First-principles data

Q: What does r2SCAN give for Ca2SiO4 (Pbcm)?
A: The bulk modulus B is 109 GPa.
As measured, Ca2SiO4 (P21/c) has a bulk modulus of 103 GPa (powder).

Task: estimate the HSE06 result for Au vacancy in AuAlSe2 (Ibam).
Answer: trap level E_t − E_v (0/−1) 0.07 eV and trap depth E_c − E_t (0/−1) 1.97 eV

Q: What does r2SCAN give for melt-quenched amorphous Ni₇₅Mo₁₀P₁₅ (at.%) (remark: a learned potential made the glass)?
A: The mass density is 8.59 g/cc.

Q: What does HSE06 give for C substituting for O in ceria (CeO2) (Fm-3m) (1 in 32)?
A: The theoretical widest DOS gap near the Fermi level E_F is 1.221 eV, the theoretical HOMO-LUMO gap is 0.689 eV, the M_tot per cell is 2 μ_B and the maximum local spin moment is 0.790 μ_B.
In the lab, undoped CeO2 (fluorite, Fm-3m) shows a band gap of 3.2 eV (single crystal, UV-visible absorption).

Q: What does PET-OMat-S (machine-learned potential) give for ordered Zr₀.₅Ti₀.₅Zn₂ (F4̄3m, no. 216) (+1.5% (001) biaxial strain)?
A: The lowest Γ-point phonon frequency excluding acoustic modes (imaginary reported as negative) is 93.00 cm-1.

Q: What does r2SCAN give for GaCdIr₂ (Fm3̄m, no. 225)?
A: The c44 is 65.55 GPa, the ν_H is 0.367, the longitudinal wave velocity of the polycrystalline aggregate is 4.406 km s⁻¹, the v_t (polycrystal) is 2.018 km s⁻¹ and the Debye temperature (elastic) is 273.2 K.

Task: estimate the r2SCAN result for silicon nitride (Si₃N₄) (Pmn2₁, no. 31).
Answer: elastic shear modulus 127 GPa and modulus of elasticity in tension 312 GPa
In experiments on Si3N4 (P63/m), the Young's modulus is 320 GPa (ceramic, hot-pressed, 0% open porosity). In experiments on Si3N4 (phase not stated), the shear modulus is 122.2 GPa (ceramic, resonance).

Task: estimate the r²SCAN with HSE06 band edges result for the O_As defect in Ga₄CdAs₄Se (R3m, no. 160) (3a (0, 0, 0.05)).
Answer: zero-phonon line for electron capture in charge state 0 0.56 eV, relaxation energy for electron capture in charge state 0 0.67 eV, mean phonon energy of the q → q − 1 electron-capture transition with q = 0 9 meV, Huang–Rhys factor (lower bound) for electron capture in the 0 charge state 72.0 and classical barrier for nonradiative electron capture in the 0 charge state 0.00 eV

Task: estimate the r²SCAN+SOC result for the I_S defect (site 1 of 2) in a sheet of Pt₃TeS₄Se (1 of 16 replaced) (remark: doubtful: it includes the strain energy of another functional's geometry).
Answer: energy of substitution 0.86 eV

Task: estimate the r2SCAN result for the (10-10) surface of Hf4C3As (P63/mmc).
Answer: work function φ 3.92 eV

Q: What does r²SCAN+rVV10 give for glassy Al₂O₃–SiO₂–P₂O₅ (37.1 mol% Al₂O₃, 48.5 mol% SiO₂, 14.4 mol% P₂O₅) (remark: a learned potential made the glass; this method failed its lab check; its conductivities tend to be low)?
A: The AF thermal conductivity at 300 K is 0.959 W/m·K and the thermal diffusivity at 300 K is 0.501 mm²/s.

Task: estimate the r²SCAN+rVV10 result for Al₂Ga₂La (I4/mmm, no. 139).
Answer: r2SCAN+rVV10 work of adhesion W_ad with Cu(111) 2.39 J m-2

Q: What does r²SCAN+rVV10 give for ZnLi₂I₃Br (Pmn2₁, no. 31)?
A: The shortest Zn–Br bond length is 2.44 Å, the shortest Li–Br bond length is 2.51 Å and the shortest Zn–I bond length is 2.61 Å.

Task: estimate the r²SCAN+U result for PuMnCeO₆ (P4₂nm, no. 102).
Answer: convex hull distance ΔE_hull 224 meV/atom and ρ 7.10 g/cc

Task: estimate the r2SCAN result for Ra₃As₂O₈ (R3̄m, no. 166).
Answer: volume 16.9 Å3/atom

Q: What does r2SCAN give for CuAuRb₂Se₂ (C2/m, no. 12)?
A: The harmonic mean of the directional hole effective masses is 0.449 m_0.

Q: What does r²SCAN+rVV10 give for sodium bismuth sulfide (NaBiS₂) (P2/c, no. 13)?
A: The net spin moment is 0.00 μ_B/atom.

Q: What does r²SCAN+rVV10 with HSE06 band edges give for a tetragonal AgAlS₂(101)/cubic Ge(110) junction?
A: The barrier height for holes going from AgAlS₂ to Ge is -1.62 eV and the barrier height for electrons going from Ge to AgAlS₂ is 0.90 eV.

Task: estimate the r²SCAN+rVV10 result for Hg2Zn3Se3 (Pmm2).
Answer: net spin moment 0.00 μ_B/atom

Task: estimate the r²SCAN+rVV10 result for C₁₆H₆O₈Pb₂ (C2/m, no. 12).
Answer: volume 10.9 Å3/atom
When it is measured, the volume is 11.31 Å³/atom (298 K, diffraction).

Q: What does r2SCAN give for AlPt₂Sc₄ (R3̄m, no. 166)?
A: The electronic density of states at the Fermi level N(E_F) is 0.65 per eV per atom.

Q: What does r²SCAN+U give for cerium oxyfluoride (CeOF) (P4/nmm, no. 129)?
A: The electron effective mass m* is 13.00 m_0.

Q: What does r²SCAN+rVV10 give for copper(II) hexafluoroantimonate (CuSb₂F₁₂) (P1̄, no. 2)?
A: The DOS effective mass m_d* of the conduction band is 22 m_0, the effective density of states at the conduction band edge at 300 K is 2.5e+21 cm⁻³, the energy separation to the next conduction band of the same spin is 2.16 eV, the hole effective mass m_p* is 18 m_0, the in-plane hole effective mass m*_h,∥ is 12 m_0 and the hole density-of-states effective mass is 14 m_0.

Q: What does vdW-DF2 give for ZnWTi₂ (Fm3̄m, no. 225)?
A: The formation energy is -0.06 eV atom⁻¹.